With r2SCAN, we obtain for Y3Au2Si4 (C2/m, #12) an interband contribution to ε_2 at 3 eV of 12 and an interband contribution to ε_2 at 5 eV of 9.5. With r2SCAN, we obtain for MgAg3Al (P2_1/c, #14) an average QTAIM charge of Mg of 1.58 e, an average QTAIM charge of Ag of -0.74 e and an average QTAIM charge of Al of 0.64 e. With r²SCAN+rVV10 with HSE06 band edges, we obtain for Pmc21 ScAlN2(010) [wurtzite (10-10)] on P-6m2 InSe(0001) a VBO (ScAlN2 relative to InSe) of 0.34 eV and a CBO (ScAlN2 relative to InSe) of 3.45 eV. Calculations on ZnIn2SeS3 (P1, #1) (temp. 300 K) with r²SCAN+rVV10 yield a 50% thermal conductivity accumulation frequency of 37 cm-1 and a 90% thermal conductivity accumulation frequency of 67 cm-1. With a Pourbaix diagram (r²SCAN, with tabulated energies of ions and oxides), we obtain for lutetium hafnate (C2/m, #12) (pH: 7) a Pourbaix decomposition energy at pH 7 and 1.23 V of 0.19 eV/atom, a dissolved plus gaseous atom fraction on an O- and H-free basis (pH = 7, E = 1.23 V) of 50 % and a PBR based on oxygen-containing solid products (pH 7, 1.23 V) of 0.4. With r2SCAN, we obtain for CaPdGa5 (P4/mmm) a Drude plasma frequency of 5.80 eV, a root mean square (RMS) electron velocity on the Fermi surface of 8.89 ×10⁵ m/s, a ρ_0λ product of 13.8 ×10⁻¹⁶ Ω m², a ħω_p,min of 5.04 eV, a maximum plasma frequency of 6.14 eV and a ρλ along the most favorable axis of 12.4 ×10⁻¹⁶ Ω m². With r²SCAN and r²SCAN+rVV10, we obtain for K3WO(SH)S3 (Pmn2_1, #31) a largest ω_LO among the polar modes of 2634 cm-1. With r2SCAN, we obtain for Ba8In8O19 (Cm) (remark: without LO-TO splitting) a top zone-centre optical mode of 645 cm-1. Calculations on CrMn2Ga (Fm-3m, #225) (-1.2% biaxial strain parallel to (001)) with SOGGA (remark: doubtful) yield a density of states within about 0.2 eV of the Fermi energy of 0.777 states/eV per atom, an average electron speed at the Fermi level of 2.247 10⁵ m/s, a spin polarization near E_F of -72.71 %, a maximum local spin moment of 0.925 Bohr magnetons, an elastic strain energy of 3.132 meV atom⁻¹ and an average in-plane stress (σ_xx + σ_yy)/2 (tensile > 0) of -3.580 GPa. With PET-OMat-S (machine-learned potential), we obtain for Hf3Ni2SiGe3 (Cm, #8) a v_t (polycrystal) of 2.348 km s⁻¹ and an elastic-constant Debye temperature T_D of 311.2 K. Calculations on Pb3P2S8 (P2_13, #198) with r²SCAN+rVV10 yield an n-type DOS effective mass of 5.3 m_0, a N_c at 300 K of 3e+20 cm^-3, an energy separation to the next conduction band of 0.00 eV, a valence-band hole effective mass of 4.6 m_0, a hole DOS mass m_dh of 8.3 m_0 and an effective density of states at the valence band edge at 300 K of 6e+20 cm^-3. With r²SCAN+rVV10, we obtain for ordered SnTe0.25S0.75 (Pm, #6) (temp. 300 K) a median group velocity v_g of the heat carriers in the most thermally resistive direction of 1.3 km s⁻¹ and a κ-weighted median phonon lifetime for transport along the least conductive direction of 17 ps. With r2SCAN, we obtain for CrSnO4 (P2_1/c, #14) a calculated E_gap of 0.1 eV. Calculations on BaMnRhO6 (P312, #149) with r2SCAN yield a Ba phonon band center of 87 cm-1, a Mn phonon band center of 303 cm-1, a Rh phonon band center of 259 cm-1 and an O phonon band center of 425 cm-1. With r2SCAN, we obtain for Ca3AgAu2 (P4/mmm) a lightness in the CIE L*a*b* color space of 77, a CIELAB a* (+ red, − green) of -2, a b* coordinate in CIELAB colour space of 4 and a chroma in the CIE L*a*b* colour space of 5. Calculations on Am2O2Br (C2/m, #12) with r2SCAN yield a V/N of 21 A^3/atom. Calculations on Y2Ni3RuSi4 (P-4m2, #115) with r2SCAN yield a reflectance (λ = 450 nm) of 47 %, a reflectance (λ = 550 nm) of 46 %, a reflectance (λ = 633 nm) of 52 % and a reflectance (λ = 650 nm) of 54 %. Calculations on ruthenium aluminide (110) (Pm-3m) on top of InGaAs2(100) (P-4m2) [zincblende (110)] with r²SCAN+rVV10 with HSE06 band edges (remark: this method failed a lab check: a barrier's change between two metals on one substrate) yield a Schottky barrier Φ_n of -0.0712 eV and a Schottky barrier Φ_p of 0.630 eV. Calculations on holes in sodium iodate (Pnma, #62) with r²SCAN+SOC yield a S (900 K, doping 1e+18 cm⁻³) of 820 uV/K, a S (900 K, doping 1e+19 cm⁻³) of 622 uV/K, a S (900 K, doping 1e+20 cm⁻³) of 424 uV/K and a S (900 K, doping 1e+21 cm⁻³) of 232 uV/K. With HSE06+SOC, we obtain for holes in Ca2YNbO6 (P21/c) a S (900 K, doping 1e+18 cm⁻³) of 864 uV/K, a S (900 K, doping 1e+19 cm⁻³) of 665 uV/K, a S (900 K, doping 1e+20 cm⁻³) of 467 uV/K and a S (900 K, doping 1e+21 cm⁻³) of 269 uV/K. Calculations on the (010) surface of Ge3SSeTe (Cm, #8) (9.9 Å slab) with PBEsol yield an average nearest-neighbour interatomic distance of 2.519 angstrom, a z_max − z_min of the slab's atomic positions of 8.178 angstrom and a minimum interatomic distance of 2.291 angstrom. With r²SCAN with HSE06 band edges, we obtain for a magnesium-for-copper substitution (MgCu) in Cu2HgGeSeS3 (Cm, #8) (remark: further charges may be stable) a (0/+1) level relative to the valence band maximum of 0.94 eV and a (0/+1) level's depth below the conduction band minimum of 0.01 eV. With HSE06, we obtain for Cs2KAs (F-43m, #216) a calculated E_gap of 1.4 eV. With HSE06, we obtain for NiSnF4 (C2/c) a calculated lowest direct bandgap of 4.97 eV and a calculated band gap with SOC of 4.87 eV. With r²SCAN with HSE06 band edges, we obtain for a vacancy on the selenium sublattice (VSe) in Y2Hf2O5Se2 (I4/mmm, #139) (under the most favorable growth conditions for the defect) (remark: further charges may be stable) a formation energy ΔE_f with the Fermi level at the center of the bandgap of 1.15 eV. Calculations on FeRuAl2 (P4/mmm, #123) with r2SCAN yield a Drude plasma frequency of 3.25 eV, a root mean square (RMS) electron velocity on the Fermi surface of 3.48 ×10⁵ m/s, a ρ_0λ product of 18.2 ×10⁻¹⁶ Ω m², a ħω_p,min of 2.97 eV, a maximum plasma frequency of 3.76 eV and a ρλ along the most favorable axis of 12.6 ×10⁻¹⁶ Ω m². With r2SCAN, we obtain for TiNb2C2 (C2/c, #15) an EFG V_zz (Ti) of -2.91 ×10²¹ V/m², an asymmetry parameter η of the Ti EFG tensor of 0.73, an absolute value of the nuclear quadrupole coupling constant of titanium of 17.4 MHz, a highest-frequency Ti NQR line of 3.51 MHz, an EFG V_zz (C) of -0.28 ×10²¹ V/m² and an asymmetry parameter η of the C EFG tensor of 0.37. With r2SCAN, we obtain for potassium nickel(IV) periodate (P312, #149) (temp. 600 K) a frequency at 50% cumulative lattice thermal conductivity for 100 nm grains of 92 cm-1 and a frequency at 90% cumulative lattice thermal conductivity for 100 nm grains of 321 cm-1. Calculations on Zr2FeCo3 (R-3m, #166) with r2SCAN yield an EFG V_zz (Co) of -3.70 ×10²¹ V/m², an asymmetry parameter η of the Co EFG tensor of 0.20, an absolute value of the nuclear quadrupole coupling constant of cobalt of 37.6 MHz and a highest-frequency Co NQR line of 8.02 MHz. Calculations on TiPdPt4 (Cmmm, #65) with r2SCAN (remark: metallic, and in good metals electrons carry most of the heat) yield a B/G of 2.73, a longitudinal speed of sound of 4.60 km s⁻¹, a v_t of 2.28 km s⁻¹, a mean sound speed of 2.56 km s⁻¹, a Debye temperature of 309 K and a minimal lattice thermal conductivity (k_min) of 0.84 W m⁻¹ K⁻¹. With r2SCAN, we obtain for MoGe2 (Pnma) a ⟨ω_ph⟩ of 202 cm-1, a Debye temperature from the first moment of the phonon density of states of 388 K, a largest phonon band gap of 0 cm-1, a ZPE of 37.6 meV atom⁻¹ and a specific heat c_v at 298 K of 0.285 J/g·K. Calculations on carbon(100) (Fd-3m)/arsenic telluride (001) (C2/m) with r²SCAN+rVV10 yield a shortest interatomic distance across the interface of 1.85 angstrom.